Computed values

| Formula | Symmetry | Case | Theory | Result | expt. |
|---|---|---|---|---|---|
| Mg3Sb2 | P-3m1 | at 2 GPa | DFT-PBEsol | lowest optical phonon frequency at Γ (imaginary shown as negative) 78.19 cm-1; orientation-averaged linear thermal expansion coefficient αL(300 K) 14.10 ×10⁻⁶ K⁻¹; mean Gruneisen parameter ⟨γ⟩ (300 K) 1.439; Cp (300 K) 119.70 J/(mol K); entropy at 298.15 K 178.50 J/(mol K) | Mg3Sb2 (P-3m1) at ambient pressure: linear thermal expansion coefficient 22.3 10⁻⁶/K (polycrystal, 300 to 773 K, dilatometry), heat capacity 124.6 J/(mol K) (298 K); Mg3Sb2 (hexagonal, P-3m1) at ambient pressure: standard entropy 136.6 J/(mol K) (298 K) |
| FeSi-type RuSi | P213 | - | DFT-PBEsol | lowest optical phonon frequency at Γ (imaginary shown as negative) 162.3 cm-1; orientation-averaged linear thermal expansion coefficient αL(300 K) 5.643 ×10⁻⁶ K⁻¹; mean Gruneisen parameter ⟨γ⟩ (300 K) 1.417; Cp (300 K) 43.20 J/(mol K); entropy at 298.15 K 44.88 J/(mol K) | - |
| Ti4CN3 | Pm-3m, No. 221 | - | DFT-PBEsol | lowest optical phonon frequency at Γ (imaginary shown as negative) 279.8 cm-1; orientation-averaged linear thermal expansion coefficient αL(300 K) 6.321 ×10⁻⁶ K⁻¹; mean Gruneisen parameter ⟨γ⟩ (300 K) 1.767; Cp (300 K) 144.96 J/(mol K); entropy at 298.15 K 109.12 J/(mol K) | - |
| molybdenum arsenide (MoAs) | I4_1md, No. 109 | - | PET-OMAD-S (machine-learned potential) | lowest optical phonon frequency at Γ (imaginary shown as negative) 119.4 cm-1; orientation-averaged linear thermal expansion coefficient αL(300 K) 6.678 ×10⁻⁶ K⁻¹; mean Gruneisen parameter ⟨γ⟩ (300 K) 1.560; Cp (300 K) 46.46 J/(mol K); entropy at 298.15 K 58.44 J/(mol K) | - |
| half-Heusler ScNiSb | F-43m | - | DFT-PBEsol | lowest optical phonon frequency at Γ (imaginary shown as negative) 204.4 cm-1; orientation-averaged linear thermal expansion coefficient αL(300 K) 9.732 ×10⁻⁶ K⁻¹; mean Gruneisen parameter ⟨γ⟩ (300 K) 1.596; Cp (300 K) 70.65 J/(mol K); entropy at 298.15 K 89.85 J/(mol K) | - |
| intermetallic NbWMo2 | Fm-3m, No. 225 | - | PET-OMAD-S (machine-learned potential) | lowest optical phonon frequency at Γ (imaginary shown as negative) 179.9 cm-1; orientation-averaged linear thermal expansion coefficient αL(300 K) 5.249 ×10⁻⁶ K⁻¹; mean Gruneisen parameter ⟨γ⟩ (300 K) 1.576; Cp (300 K) 93.80 J/(mol K); entropy at 298.15 K 118.84 J/(mol K) | - |
| HfSiSe | P4/nmm | - | PET-OMAD-S (machine-learned potential) | lowest optical phonon frequency at Γ (imaginary shown as negative) 91.23 cm-1; orientation-averaged linear thermal expansion coefficient αL(300 K) 9.578 ×10⁻⁶ K⁻¹; mean Gruneisen parameter ⟨γ⟩ (300 K) 1.506; Cp (300 K) 69.57 J/(mol K); entropy at 298.15 K 89.22 J/(mol K) | - |
| calcite-type ZnCO3 | - | - | DFT-PBEsol | lowest optical phonon frequency at Γ (imaginary shown as negative) 149.8 cm-1; orientation-averaged linear thermal expansion coefficient αL(300 K) 10.87 ×10⁻⁶ K⁻¹; mean Gruneisen parameter ⟨γ⟩ (300 K) 1.460; Cp (300 K) 80.05 J/(mol K); entropy at 298.15 K 80.85 J/(mol K) | linear thermal expansion coefficient 23.51 10⁻⁶/K (calcite type, along c, 298 K), heat capacity 79.7 J/(mol K) (298 K), standard entropy 82.4 J/(mol K) (298.15 K) |
| lithium gold oxide (Li3AuO) | Pm-3m, No. 221 | - | DFT-PBEsol | lowest optical phonon frequency at Γ (imaginary shown as negative) 156.2 cm-1; orientation-averaged linear thermal expansion coefficient αL(300 K) 19.89 ×10⁻⁶ K⁻¹; mean Gruneisen parameter ⟨γ⟩ (300 K) 1.196; Cp (300 K) 104.70 J/(mol K); entropy at 298.15 K 119.20 J/(mol K) | - |
| D022 TiAl3 | - | at 6 GPa | PET-OMAD-S (machine-learned potential) | lowest optical phonon frequency at Γ (imaginary shown as negative) 219.6 cm-1; orientation-averaged linear thermal expansion coefficient αL(300 K) 8.798 ×10⁻⁶ K⁻¹; CTE perpendicular to c at 300 K 8.030 ×10⁻⁶ K⁻¹; linear thermal expansion coefficient parallel to the c axis at 300 K 10.33 ×10⁻⁶ K⁻¹; mean Gruneisen parameter ⟨γ⟩ (300 K) 1.342; Cp (300 K) 87.20 J/(mol K) | TiAl3 (I4/mmm) at ambient pressure: linear thermal expansion coefficient 13.5 10⁻⁶/K, linear thermal expansion coefficient 14 10⁻⁶/K; TiAl3 (I4/mmm) at ambient pressure: heat capacity 98.38 J/(mol K) (298 K) |
| tantalum vanadium nitride (TaVN2) | P-6m2, No. 187 | - | PET-OMAD-S (machine-learned potential) | lowest optical phonon frequency at Γ (imaginary shown as negative) 213.6 cm-1; orientation-averaged linear thermal expansion coefficient αL(300 K) 5.362 ×10⁻⁶ K⁻¹; CTE perpendicular to c at 300 K 4.695 ×10⁻⁶ K⁻¹; linear thermal expansion coefficient parallel to the c axis at 300 K 6.696 ×10⁻⁶ K⁻¹; mean Gruneisen parameter ⟨γ⟩ (300 K) 1.580; Cp (300 K) 73.36 J/(mol K) | - |
| hcp Os | - | - | DFT-PBE | lowest optical phonon frequency at Γ (imaginary shown as negative) 161.6 cm-1; orientation-averaged linear thermal expansion coefficient αL(300 K) 5.122 ×10⁻⁶ K⁻¹; CTE perpendicular to c at 300 K 4.594 ×10⁻⁶ K⁻¹; linear thermal expansion coefficient parallel to the c axis at 300 K 6.178 ×10⁻⁶ K⁻¹; mean Gruneisen parameter ⟨γ⟩ (300 K) 2.229; Cp (300 K) 24.37 J/(mol K) | linear thermal expansion coefficient 4.6 10⁻⁶/K (293 to 313 K), linear thermal expansion coefficient 4.9 10⁻⁶/K (hcp, in the basal plane), linear thermal expansion coefficient 5.75 10⁻⁶/K (hexagonal, along c, 298 K), Grüneisen parameter 2.1 (295 K, Grüneisen's first rule), heat capacity 24.8 J/(mol K) (293 to 371 K) |
| B11 TiAg | P4/nmm, No. 129 | - | DFT-PBEsol | lowest optical phonon frequency at Γ (imaginary shown as negative) 97.87 cm-1; orientation-averaged linear thermal expansion coefficient αL(300 K) 11.32 ×10⁻⁶ K⁻¹; mean Gruneisen parameter ⟨γ⟩ (300 K) 1.742; Cp (300 K) 48.44 J/(mol K); entropy at 298.15 K 67.80 J/(mol K) | - |
| intermetallic SrGa2 | P6/mmm, No. 191 | - | DFT-PBEsol | lowest optical phonon frequency at Γ (imaginary shown as negative) 76.11 cm-1; orientation-averaged linear thermal expansion coefficient αL(300 K) 15.43 ×10⁻⁶ K⁻¹; CTE perpendicular to c at 300 K 13.86 ×10⁻⁶ K⁻¹; linear thermal expansion coefficient parallel to the c axis at 300 K 18.56 ×10⁻⁶ K⁻¹; mean Gruneisen parameter ⟨γ⟩ (300 K) 1.289; Cp (300 K) 74.64 J/(mol K) | - |
| Be2C | Fm-3m | - | DFT-PBEsol | lowest optical phonon frequency at Γ (imaginary shown as negative) 658.4 cm-1; orientation-averaged linear thermal expansion coefficient αL(300 K) 6.377 ×10⁻⁶ K⁻¹; mean Gruneisen parameter ⟨γ⟩ (300 K) 1.269; Cp (300 K) 37.95 J/(mol K); entropy at 298.15 K 18.624 J/(mol K) | linear thermal expansion coefficient 10.8 10⁻⁶/K (antifluorite, 311 to 1255 K), heat capacity 43.3 J/(mol K) (298 K), standard entropy 16.3 J/(mol K) (298 K) |
| MgZnSSe | P3m1, No. 156 | - | DFT-PBEsol | lowest optical phonon frequency at Γ (imaginary shown as negative) 58.79 cm-1; orientation-averaged linear thermal expansion coefficient αL(300 K) 5.973 ×10⁻⁶ K⁻¹; CTE perpendicular to c at 300 K 8.680 ×10⁻⁶ K⁻¹; linear thermal expansion coefficient parallel to the c axis at 300 K 0.558 ×10⁻⁶ K⁻¹; mean Gruneisen parameter ⟨γ⟩ (300 K) 0.633; Cp (300 K) 91.56 J/(mol K) | - |
| hexagonal TiB2 | - | - | PET-OMAD-S (machine-learned potential) | lowest optical phonon frequency at Γ (imaginary shown as negative) 503.5 cm-1; orientation-averaged linear thermal expansion coefficient αL(300 K) 5.741 ×10⁻⁶ K⁻¹; CTE perpendicular to c at 300 K 2.079 ×10⁻⁶ K⁻¹; linear thermal expansion coefficient parallel to the c axis at 300 K 13.07 ×10⁻⁶ K⁻¹; mean Gruneisen parameter ⟨γ⟩ (300 K) 1.415; Cp (300 K) 44.43 J/(mol K) | linear thermal expansion coefficient 8.1 10⁻⁶/K (298 to 1573 K), linear thermal expansion coefficient 6.6 10⁻⁶/K (hexagonal, in the basal plane, 298 to 1273 K), linear thermal expansion coefficient 8.65 10⁻⁶/K (polycrystal, along c, 298 to 1023 K, high-temperature X-ray diffraction), heat capacity 45.6 J/(mol K) (298.15 K) |
| InAlN2 | R3m | - | DFT-PBEsol | lowest optical phonon frequency at Γ (imaginary shown as negative) 139.2 cm-1; orientation-averaged linear thermal expansion coefficient αL(300 K) 3.856 ×10⁻⁶ K⁻¹; CTE perpendicular to c at 300 K 4.351 ×10⁻⁶ K⁻¹; linear thermal expansion coefficient parallel to the c axis at 300 K 2.865 ×10⁻⁶ K⁻¹; mean Gruneisen parameter ⟨γ⟩ (300 K) 0.816; Cp (300 K) 71.24 J/(mol K) | - |
| YScGaN3 | P3m1 | - | DFT-PBEsol | lowest optical phonon frequency at Γ (imaginary shown as negative) 94.23 cm-1; orientation-averaged linear thermal expansion coefficient αL(300 K) 10.66 ×10⁻⁶ K⁻¹; CTE perpendicular to c at 300 K 10.43 ×10⁻⁶ K⁻¹; linear thermal expansion coefficient parallel to the c axis at 300 K 11.14 ×10⁻⁶ K⁻¹; mean Gruneisen parameter ⟨γ⟩ (300 K) 2.181; Cp (300 K) 122.46 J/(mol K) | - |
| scheelite-type BaMoO4 | - | - | DFT-PBEsol | lowest optical phonon frequency at Γ (imaginary shown as negative) 74.27 cm-1; orientation-averaged linear thermal expansion coefficient αL(300 K) 12.44 ×10⁻⁶ K⁻¹; mean Gruneisen parameter ⟨γ⟩ (300 K) 1.193; Cp (300 K) 118.20 J/(mol K); entropy at 298.15 K 151.02 J/(mol K) | linear thermal expansion coefficient 8.53 10⁻⁶/K (powder, 298 to 1273 K, high-temperature X-ray diffraction), heat capacity 118.4 J/(mol K) (298.15 K, low-temperature calorimetry), standard entropy 144.3 J/(mol K) (298 K) |
| titanium hafnium carbide (TiHfC2) | P4/mmm, No. 123 | - | PET-OMAD-S (machine-learned potential) | lowest optical phonon frequency at Γ (imaginary shown as negative) 207.8 cm-1; orientation-averaged linear thermal expansion coefficient αL(300 K) 7.078 ×10⁻⁶ K⁻¹; CTE perpendicular to c at 300 K 7.002 ×10⁻⁶ K⁻¹; linear thermal expansion coefficient parallel to the c axis at 300 K 7.229 ×10⁻⁶ K⁻¹; mean Gruneisen parameter ⟨γ⟩ (300 K) 1.909; Cp (300 K) 75.16 J/(mol K) | - |
| cesium lutetium sulfide (CsLuS2) | R-3m, No. 166 | - | DFT-PBEsol | lowest optical phonon frequency at Γ (imaginary shown as negative) 57.08 cm-1; orientation-averaged linear thermal expansion coefficient αL(300 K) 14.15 ×10⁻⁶ K⁻¹; CTE perpendicular to c at 300 K 13.46 ×10⁻⁶ K⁻¹; linear thermal expansion coefficient parallel to the c axis at 300 K 15.53 ×10⁻⁶ K⁻¹; mean Gruneisen parameter ⟨γ⟩ (300 K) 1.379; Cp (300 K) 96.08 J/(mol K) | - |
| GeSi7 | P-4m2 | - | DFT-PBEsol | lowest optical phonon frequency at Γ (imaginary shown as negative) 101.4 cm-1; orientation-averaged linear thermal expansion coefficient αL(300 K) 2.869 ×10⁻⁶ K⁻¹; mean Gruneisen parameter ⟨γ⟩ (300 K) 0.469; Cp (300 K) 163.28 J/(mol K); entropy at 298.15 K 168.40 J/(mol K) | - |
| wurtzite BP | P63mc | at 8 GPa | PET-OMAD-S (machine-learned potential) | lowest optical phonon frequency at Γ (imaginary shown as negative) 178.4 cm-1; orientation-averaged linear thermal expansion coefficient αL(300 K) 1.609 ×10⁻⁶ K⁻¹; CTE perpendicular to c at 300 K 0.935 ×10⁻⁶ K⁻¹; linear thermal expansion coefficient parallel to the c axis at 300 K 2.955 ×10⁻⁶ K⁻¹; mean Gruneisen parameter ⟨γ⟩ (300 K) 0.425; Cp (300 K) 29.14 J/(mol K) | BP (F-43m) at ambient pressure: linear thermal expansion coefficient 3.6 10⁻⁶/K (300 K), linear thermal expansion coefficient 2.9 10⁻⁶/K (300 K); BP (cubic, F-43m) at ambient pressure: heat capacity 29.6 J/(mol K); BP (zincblende, F-43m) at ambient pressure: linear thermal expansion coefficient 3.65 10⁻⁶/K |